Computed values

Formula & Symmetry & Theory & Result & observed \\
\hline
KSrCO₃F & P6̄m2, hexagonal & WC & average volume per atom 16 Å^3/atom & volume 16.07 Å³/atom (293 K, diffraction) \\
BaCaCdSb2 & Cmc21 & PBEsol & wavenumber of the lowest-lying optical phonon at the Brillouin zone centre (negative if imaginary) 50.17 cm⁻¹; directionally averaged lattice thermal conductivity κL at 300 K 1.473 W/(m·K); directionally averaged lattice thermal conductivity at 300 K without isotope scattering 1.484 W/(m·K) & - \\
NiGeSb & R-3m & PBEsol & formation energy per atom -0.2 eV/atom & - \\
MnIr₂Co intermetallic & P4/mmm, tetragonal & SevenNet-0 (machine-learned potential) & compression modulus 231 GPa & - \\